DFT results

| Crystal | Space group | Case | expt. | Theory | Remark | Atomic volume [A^3/atom] |
|---|---|---|---|---|---|---|
| monoclinic CaWBO₅ | C2/c | - | - | r²SCAN+U | - | 10.9 |
| Co2NiSi3P6 | C2 | -2.4% biaxial strain in the (010) plane | - | SevenNet-0 (machine-learned potential) | doubtful: it relaxed to a cell whose proportions differ from the given one's by over 8% | 16.2 |
| orthorhombic OsIr₂ | Cmcm | - | - | r2SCAN | - | 14.2 |
| Al2F3 | C2/m | - | - | PBEsol | doubtful: two programs disagree under PBEsol | 17.2 |
| hexagonal ordered SnSe₁.₅Te₀.₅ | P-6m2 | - | - | rVV10 | - | 27.9 |
| monoclinic CsRe₃Se₄Br₂ | P2₁/c | - | volume 27.45 Å³/atom (diffraction) | r²SCAN+rVV10 | - | 27.5 |
| BaIrGe | P4/nmm | - | - | PET-MAD-S 1.6 (machine-learned potential) | - | 29.3 |
| monoclinic BiMnO₃ | P2₁/m | - | - | r²SCAN+U | - | 13.6 |
| hexagonal NaAgSe | P6₃/mmc | - | - | r2SCAN | - | 22.2 |
| trigonal Zn₂C | P-3m1 | - | - | r²SCAN-L | - | 12.9 |
| tetragonal Ni₅GaP | P4/mmm | (100) biaxial strain, ε = -1.6% | - | PBEsol | - | 11.0 |
| SrCa3Mg6Ga2 | R3m | - | - | r2SCAN | - | 26.4 |
| trigonal ordered Mg₀.₅Hg₀.₅S | P3m1 | ε_[1-100] = +1.5%, uniaxial | - | r²SCAN+D3(BJ) | - | 24.1 |
| Cu(NO3)2 | Pmn21 | - | volume 12.92 Å³/atom (diffraction) | r²SCAN+U+rVV10 | - | 12.4 |
| trigonal AgCu₄S₄ | P-3m1 | - | - | AM05 | - | 16.4 |
| tetragonal ordered Mg₀.₅Cd₀.₅Sn₄Te₅ | P4/m | - | - | SOGGA | - | 29.6 |
| monoclinic BaGe₃Te₄ | Pm | (100) biaxial strain, ε = +1.5% | - | PBEsol | - | 30.5 |
| orthorhombic TiWTaC₃ | Imm2 | - | - | r2SCAN | - | 10.5 |
| Sc2Hf2N3 | C2/m | - | - | r2SCAN | - | 13.2 |
| monoclinic RhTiTe₄ | C2/m | - | - | r²SCAN+rVV10 | - | 26.6 |
| Ni3RhGa4 | I4/mmm | - | - | r2SCAN | - | 12.4 |
| monoclinic CrF₄ | C2/c | - | volume 12.42 Å³/atom (diffraction) | r²SCAN+U+rVV10 | - | 11.7 |
| monoclinic ordered Ge₀.₅Sn₀.₅S₀.₂₅Te₀.₆₂₅Se₀.₁₂₅ | P2/m | (001) biaxial strain, ε = -1.5% | - | PET-OMAD-S (machine-learned potential) | - | 25.5 |
| monoclinic Y₆Cr₂InN₃ | C2/m | - | - | MACE-MPA-0 (machine-learned potential) | not the ground state | 20.3 |
| tetragonal Mg₃TiRh₄ | P4/mmm | ε_[001] = +2.4%, uniaxial | - | PET-OMAD-S (machine-learned potential) | - | 14.6 |
| SrCoPdO6 | P-31m | -1% uniaxial strain along [0001] | - | r2SCAN | - | 13.0 |
| monoclinic ordered Cs₁.₇₅Na₀.₂₅HgGeTe₄ | C2 | - | - | HSEsol | - | 36.9 |
| Hf3Nb3Ir2 | Pmm2 | - | - | r²SCAN+D3(BJ)-ATM+SOC | - | 17.9 |
| trigonal InSb₃N₂As₂ | P3m1 | - | - | LDA | doubtful: it relaxed to a cell whose proportions differ from the given one's by over 8% | 23.6 |
| triclinic Au₂SbAsS₄ | P1 | - | - | r2SCAN | - | 26.4 |
| tetragonal Mn₇PtN₂ | P4/mmm | - | - | r2SCAN | - | 12.6 |
| trigonal In₅AlAs₆ | P3m1 | - | - | r2SCAN | - | 27.5 |